Computed values

MS2 run on NdPO4 (P21/c) finished: lattice constant a = 6.367 Å, lattice constant b = 6.965 Å, lattice constant c = 8.113 Å, cell angle β = 125.90 degrees [observed: b = 6.956 Å (powder X-ray diffraction, on the paper's own axes)]
HSE06 with spin–orbit coupling run on Al2GeO5 (#63), free carriers (electrons) finished: highest power factor over relaxation time (300 K) = 2.8 ×10¹⁰ W/(m K² s), highest power factor over relaxation time (600 K) = 7.5 ×10¹⁰ W/(m K² s), highest power factor over relaxation time (900 K) = 13 ×10¹⁰ W/(m K² s)
r2SCAN with spin–orbit coupling run on Sr4PtTi3O12 (P4/m) (remark: The undoped crystal's own electrons and holes change the coefficient by 10 μV/K or more up to 10¹⁸ per cm³ at 900 K, and the second set's often at heavier doping and lower temperature too. Those values hang on the gap, and on giving electrons and holes the same relaxation time. r2SCAN usually makes a gap too narrow. HSE06 gives these bands a gap of 2.66 eV) finished: undoped conductivity over relaxation time (a, 900 K) = 0.0029 ×10¹⁸ per Ω m s, undoped conductivity over relaxation time (c, 900 K) = 0.00014 ×10¹⁸ per Ω m s
r²SCAN run on Sc2BiP (#166) finished: electrons per atom (filled shells, Sc 3d) = 1.8, band centre from the Fermi level (filled shells, Sc 3d) = -2.42 eV, electrons per atom (filled shells, Bi 6s) = 1.7, band centre from the Fermi level (filled shells, Bi 6s) = -10.87 eV, electrons per atom (filled shells, Bi 6p) = 3.9, band centre from the Fermi level (filled shells, Bi 6p) = -2.35 eV
PET-OMat-S (machine-learned potential) run on ScZnAlO4 (R3m) finished: lowest optical phonon at the zone centre (negative if imaginary) = 105.8 cm⁻¹, mean lattice thermal conductivity at 300 K = 11.87 W/(m K), lattice thermal conductivity across the c axis at 300 K = 14.96 W/(m K), lattice thermal conductivity along the c axis at 300 K = 5.683 W/(m K), mean lattice thermal conductivity at 300 K with a single isotope of each element = 12.12 W/(m K)
r²SCAN run on GdPdP (P63/mmc) finished: interband ε2 (0.5 eV) = 4.2, interband ε2 (0.75 eV) = 1.8, interband ε2 (1 eV) = 3.6, interband ε2 (1.25 eV) = 13, interband ε2 (1.5 eV) = 14, interband ε2 (2 eV) = 19
r²SCAN run on Zr3NbRu2 (#123) finished: width of hyperbolic range = 0.00 eV, mean interband ε2 from 800 to 2500 nm = 40
r2SCAN with spin–orbit coupling run on Cu2MgSiTe3S (#8), holes (remark: The undoped crystal's own electrons and holes change the coefficient by 10 μV/K or more up to 10¹⁸ per cm³ at 900 K, and the second set's often at heavier doping and lower temperature too. Those values hang on the gap, and on giving electrons and holes the same relaxation time. r2SCAN usually makes a gap too narrow. HSE06 gives these bands a gap of 1.62 eV) finished: highest power factor over relaxation time (with a coefficient of at least 100 microvolt per K, 300 K) = 8.0 ×10¹⁰ W/(m K² s)
r2SCAN+U and HSE06 run on CoP4O11 (P21/c) finished: static dielectric constant = 4.9
r²SCAN run on Mg6In2Ga (P-62m) finished: quadrupole coupling size (Ga) = 26.5 MHz, highest NQR line (Ga) = 13.3 MHz
LDA run on Sr2Cd2In6O12Te (#42) (remark: doubtful: it includes the strain energy of another functional's geometry) finished: formation energy = -1.69 eV per atom
PBEsol+DMFT run on RhSn2 (#140) finished: largest lasting moment of a d shell in the paramagnet = 0.051 μB, largest instantaneous moment of a d shell = 1.154 μB
r2SCAN with spin–orbit coupling run on Ni2WSe4 (#121) finished: orbital moments (spins along c, Ni) = 0.065 μB, orbital moments (spins along c, W) = -0.006 μB, orbital moments (spins along a, Ni) = 0.048 μB, orbital moments (spins along a, W) = -0.010 μB
r²SCAN run on Ti2Ag (#139) finished: width of hyperbolic range = 0.00 eV, mean interband ε2 from 800 to 2500 nm = 33
HSE06 run on GaS (#166), Ga monovacancy (remark: further charges may be stable) finished: transition level above valence band (0/-1) = 0.10 eV, transition level below conduction band (0/-1) = 2.32 eV, transition level above valence band (-1/-3) = 2.13 eV, transition level below conduction band (-1/-3) = 0.28 eV
r²SCAN run on HoFe6Sn6 (Immm) finished: resistivity times mean free path along worst axis = 48.4 ×10⁻¹⁶ Ω m²
r²SCAN run on Mg7(HPO4)4(PO4)2 (#2) finished: energy above hull = 0.0 meV/atom, cohesive energy = 5.24 eV/atom, density = 2.97 g/cm³
HSE06 run on Ru4Rh3 (#176), (0001) surface, film 6.4 angstroms in thickness finished: work function = 5.12 eV
r²SCAN run on U4Al7Si5 (I4/mmm) finished: mean Bader charge (U) = 0.88 e, mean Bader charge (Al) = 0.15 e, mean Bader charge (Si) = -0.91 e
HSE06 with spin–orbit coupling run on CdTe (P6422), electrons finished: Seebeck coefficient at 600 K (doping 1e+18 per cm³) = -260 μV/K, Seebeck coefficient at 600 K (doping 1e+19 per cm³) = -102 μV/K
r²SCAN run on Ca2ZrO4 (#55), (100) surface, film 8.5 angstroms in thickness finished: surface energy = 1.53 J/m²
r²SCAN run on Ca2ScInO5 (#36) finished: volume = 13.5 Å³ per atom
PBEsol run on GaAl2SbAs2 (#44) finished: mean electron effective mass = 0.35 electron masses
r2SCAN+rVV10 run on C12H17Cl2NO4 (#2) finished: electron density of states mass = 7.7 m_e, effective density of conduction states at 300 K = 5.3e+20 per cm³, distance to the next conduction band = 0.23 eV, hole mass = 13 m_e, hole density of states mass = 8.6 m_e, effective density of valence states at 300 K = 6.4e+20 per cm³
r²SCAN run on Co4Be3B (P4/mmm) finished: plasma frequency = 5.81 eV, rms Fermi velocity = 4.84 ×10⁵ m/s, resistivity times mean free path = 7.53 ×10⁻¹⁶ Ω m², lowest plasma frequency = 3.65 eV, highest plasma frequency = 6.63 eV, resistivity times mean free path along best axis = 5.71 ×10⁻¹⁶ Ω m²
PBEsol run on SrEuCa2Mg2P2As2 (#8), 1/1 superlattice finished: density of states within about 0.4 eV of the Fermi level = 0.868 states/eV per atom, spin polarisation near the Fermi level = 96.58 %, largest spin moment on one atom = 6.583 μB
r2SCAN+rVV10 run on C13H8Cl2N6O2 (#2) finished: mean electron effective mass = 13.00 electron masses
r²SCAN run on Y3AlN (#63) (remark: metallic, and in good metals electrons carry most of the heat) finished: bulk over shear modulus = 1.46, longitudinal sound speed = 5.84 km/s, transverse sound speed = 3.49 km/s, mean sound speed = 3.87 km/s, Debye temperature = 410 K, minimum lattice thermal conductivity = 0.91 W/(m K)
r²SCAN run on Fe7InN2 (#225), P on the N site, 1-in-8 replacement finished: substitution energy = 1.59 eV
r²SCAN run on Ag3TeSe (#155) finished: states at the Fermi level = 0.18 per eV per atom
r2SCAN+rVV10 run on TeSe2 (C2) finished: highest phonon frequency = 212 cm-1, mean phonon frequency = 115 cm-1, Debye temperature of the mean phonon frequency = 221 K, widest phonon gap = 27 cm-1, zero point energy = 21.4 meV/atom, isochoric specific heat at 298 K = 0.254 J/(g K)
HSE06 run on GaAs, O on the As site neighboring O on the As site finished: binding energy (positive if they attract) (O_As(+1) + O_As(+1) → O_As–O_As(+2)) = 0.07 eV